Computed values

Within r2SCAN+rVV10, rhombohedral Hf4CaSe8 (R-3m) is found to have a plasma energy ħω_p of 3.16 eV, a root-mean-square Fermi velocity of 5.58 ×10⁵ m/s, a figure of merit ρ0λ of 28.2 ×10⁻¹⁶ Ω m², a lowest plasma frequency ωp of 1.41 eV, a maximum plasma frequency of 3.74 eV and a resistivity–mean free path product along the best axis of 20.3 ×10⁻¹⁶ Ω m². perovskite rubidium manganese fluoride (geometry: r2SCAN-rVV10) was studied in HSE06 (remark: on the structure from r²SCAN+rVV10, of the electrons alone, at long wavelengths), where its refr. index equals 1.51 and its n_max − n_min equals 0.000. In experiments on RbMnF3 (Pm-3m), the refractive index is 1.483 (powder, at 589 nm, grain immersion).